Simulation summary

Crystal; Symmetry; Case; measured; Method; Remark; Result
SnIn₂Mg₈; C2/m, No. 12; -; -; r²SCAN; metallic, and in good metals electrons carry most of the heat; "bulk-to-shear modulus ratio 2.25; vl 4.44 km s⁻¹; shear wave velocity 2.35 km s⁻¹; vm 2.62 km s⁻¹; θD 276 K; minimum lattice thermal conductivity 0.64 W m⁻¹ K⁻¹"
RhMgB; P6₂22, No. 180; -; -; r²SCAN; -; "Tc (μ* = 0.10) 4.1 K; Tc (μ* = 0.16) 1.7 K"
Mo2O5; Pmmn; -; -; r²SCAN+U; -; magnetic moment 0.0 μB/atom
rhombohedral TiBaO₃; -; -; -; the study of doping limits (r²SCAN, against HSE06's band edges); -; "n-type Fermi-level pinning position below the conduction band edge -0.58 eV; p-type dopability limit above the valence band edge 1.05 eV"
TaCuBaS₄; P2₁/m, No. 11; -; -; r²SCAN+rVV10; -; occupied S 3p band centre relative to the VBM -3.02 eV
ordered Hf₀.₅Zr₀.₅O₂; Pc, No. 7; nearest-neighbor Ga_Hf–Ga_Hf pair, alloy in an ordered configuration; -; HSE; -; "metastable (1−/2−) level relative to the valence band maximum 1.30 eV; metastable (1−/2−) level's depth below the conduction band minimum 4.29 eV; metastable (2−/3−) level relative to the valence band maximum 5.50 eV; metastable (2−/3−) level's depth below the conduction band minimum 0.08 eV"
Rb3At2Br; Immm; -; -; HSE; -; theoretical energy band gap 4.1 eV
GaAsO₄; Cmmm, No. 65; -; GaAsO4 (P3121): volume = 13.61 Å³/atom (173 K, diffraction); r²SCAN; -; volume per atom 10 Å^3/atom